Calculated properties

formula; space group; case; functional; remark; result; lab value
Ba2MgSO6; Fm-3m, No. 225; -; PBEsol; -; ε_s 20.8; -
rubidium bismuth manganese iodide (RbBiMnI6); P312, No. 149; -; r²SCAN+U+rVV10; -; "V_zz(Rb) -1.04 ×10²¹ V/m²; (V_xx − V_yy)/V_zz at the Rb site 0.00; absolute value of the nuclear quadrupole coupling constant of rubidium 3.37 MHz; highest nuclear quadrupole resonance frequency of rubidium 1.68 MHz; V_zz(Bi) -1.20 ×10²¹ V/m²; (V_xx − V_yy)/V_zz at the Bi site 0.01"; -
La2Pd6Ga; R-3m; -; r2SCAN; -; "ε_2^inter(3 eV) 15; ε_2^inter(5 eV) 9.7"; -
SnSbTe2; P4/mmm; -; r²SCAN+rVV10; -; "L* value 90; CIE 1976 a* coordinate 0.00; CIELAB b* 1; chroma in the CIE L*a*b* colour space 2"; -
potassium triniobate; Cmmm, No. 65; -; r2SCAN; -; calculated band gap E_g 1.97 eV; KNb3O8 (Cmcm): optical gap = 3.7 eV (at an unstated temperature, on a powder)
Mg2Al2Te2Se3; P-3m1; -; r²SCAN+rVV10; -; conduction-band effective mass 0.36 m_0; -
C14H18F6N2O2; P-1, No. 2; -; r²SCAN+rVV10; -; "dE_g/dP -72.4 meV/GPa; calculated ∂E_g/∂(ln V) 0.97 eV; calculated V(∂E_g^dir/∂V) 0.93 eV; bulk modulus −V(∂P/∂V) 13.5 GPa"; -
intermetallic La3Ir3Ga; Cmcm, No. 63; -; r2SCAN; -; maximum ρλ over the transport axes 63.3 ×10⁻¹⁶ Ω m²; -
CdAlSbS; R3m, No. 160; S(Sb), in the growth that favours it most; r²SCAN+rVV10 with HSE06 band edges; -; "formation energy E_f of the defect with charge +1 for a Fermi level at the top of the valence band 0.09 eV; formation energy E_f of the defect with charge 0 for a Fermi level at the top of the valence band 1.11 eV"; -
intermetallic Ni2CuGa2; P4/mbm, No. 127; -; r2SCAN; -; "Ga 4p orbital occupancy per atom 2.5; normalized first moment of the occupied Ga 4p projected density of states about E_F -4.19 eV"; -
magnesium zirconium oxide (Mg6ZrO8); Fm-3m, No. 225; -; PBEsol; -; bulk modulus B 132 GPa; -
francium protactinium bromide (Fr2PaBr6); Fm-3m, No. 225; -; HSE06; -; calculated lowest direct bandgap 3.31 eV; -
yttrium aluminum nitride (YAl2N3); Cmc21, No. 36; -; r2SCAN; -; "rigidity modulus 82 GPa; E-modulus 214 GPa"; -
intermetallic CaGa2Al; Cmcm, No. 63; -; r2SCAN; -; atomic volume 20.1 A^3/atom; -
ruthenium tungsten oxide (RuWO5); C2/c, No. 15; on the lattice of TaWO5; TASK; -; density of states within about 0.4 eV of the Fermi energy 0.496 states/eV per atom; -
potassium cobalt fluoride (K2CoF5); Pmmm, No. 47; -; HSE06; -; calculated band gap E_g 4.06 eV; -
scandium nickel silicide (Sc2NiSi); P21/m, No. 11; -; r2SCAN; -; heat of formation -0.70 eV per atom; -
nevskite (bismuth monoselenide); -; -; r²SCAN+rVV10; -; "mean Bader effective charge Q_B of Bi 0.76 e; mean Bader effective charge Q_B of Se -0.76 e"; -
intermetallic ScZrPtCu; F-43m, No. 216; -; r2SCAN; -; "reflectivity at 450 nm 29 %; reflectivity at 550 nm 36 %; reflectivity at 633 nm 48 %; reflectivity at 650 nm 53 %"; -
amorphous Zr0.36Ir0.26Cu0.21Ta0.17; -; -; r2SCAN; "a learned potential made the glass; this method failed its lab check"; "total thermal conductivity at 100 K 1.79 W/m-K; total thermal conductivity at 150 K 2.54 W/m-K; total thermal conductivity at 200 K 3.26 W/m-K; total thermal conductivity at 250 K 3.97 W/m-K; total thermal conductivity at 400 K 6.09 W/m-K; total thermal conductivity at 500 K 7.51 W/m-K"; -
silver copper tin telluride (AgCuSn2Te4); Fmm2, No. 42; -; r²SCAN+rVV10; -; "second-order elastic constant C11 51.1 GPa; second-order elastic constant C12 27.6 GPa; second-order elastic constant C13 20.1 GPa; second-order elastic constant C22 99.7 GPa; second-order elastic constant C23 40.8 GPa; second-order elastic constant C33 24.1 GPa"; -
Rb2Zn3GeP4; C222, No. 21; -; r2SCAN; -; "closest Ge–P contact distance 2.38 Å; closest Zn–P contact distance 2.45 Å; closest Rb–P contact distance 3.53 Å"; -
amorphous Si86B7Zr7 oxynitride with 74% N; -; -; r²SCAN+rVV10; a learned potential made the glass; "dens. 3.088 g cm⁻³; E-modulus 193.488 GPa; mean cation coordination number 4.073; mean bond length ⟨d⟩ 1.750 Å; formation energy E_f -1.508 eV per atom"; -
zinc manganese sulfide (ZnMnS2); R3m, No. 160; -; r2SCAN; -; atomic volume 20.5 A^3/atom; -
mercuric sulfate; Pmn21, No. 31; -; r2SCAN; -; "rigidity modulus 21.1 GPa; E-modulus 57.6 GPa; Poisson's ratio 0.36; crystallographic density D_x 6.39 g cm⁻³; bulk modulus −V(∂P/∂V) 65.7 GPa; universal anisotropy 0.73"; density = 6.47 g/cm³ (orthorhombic, 298 K)
sodium tetrathiostannate; P-421c, No. 114; -; r2SCAN; signs depend on the cell's orientation; "r41 -1.31 pm/V; r63 -1.07 pm/V"; -
strontium scandium rhodium oxide (Sr3ScRhO6); R-3c, No. 167; electrons; r²SCAN + spin-orbit coupling; The electrons are so heavy that they may hop rather than move in bands, which the calculation assumes; "maximum power factor per unit relaxation time (PF/τ) at room temperature 14 ×10¹⁰ W/(m K² s); maximum power factor per unit relaxation time (PF/τ) at 600 K 18 ×10¹⁰ W/(m K² s); maximum power factor per unit relaxation time (PF/τ) at 900 K 17 ×10¹⁰ W/(m K² s)"; -
intermetallic La2Au4AgSn3; P-4m2, No. 115; -; PET-OMat-S (machine-learned potential); -; heat of formation -0.59 eV per atom; -
intermetallic MnNi6Cu5; P2/m, No. 10; -; r2SCAN; -; density of states at the Fermi energy 0.77 per eV per atom; -
calcium copper phosphide (CaCu2P2); I4/mmm, No. 139; -; r²SCAN + spin-orbit coupling; The undoped crystal's own electrons and holes change the coefficient by 10 μV/K or more up to 10²¹ per cm³ at 300 K, up to 10²¹ at 600 K and up to 10²¹ at 900 K, and the second set's often at heavier doping and lower temperature too. Those values, of which some even have their sign reversed, hang on the overlap, and on giving electrons and holes the same relaxation time. r2SCAN can close a real gap; "undoped Seebeck coefficient at room temperature in the density-of-states scattering model 19 uV/K; undoped Seebeck coefficient at 600 K in the density-of-states scattering model 30 uV/K; undoped Seebeck coefficient at 900 K in the density-of-states scattering model 37 uV/K"; -
CaSiP2O8; C2/m, No. 12; -; HSE06+BSE; -; "binding energy E_b of the lowest-energy direct exciton 0.971 eV; energy of the first bright exciton 6.869 eV; index of refraction at 589 nm (excitons included) 1.704"; -
intermetallic MnPd3Au; C2/c, No. 15; -; r2SCAN; -; magnetization M 0.00 μB per atom; -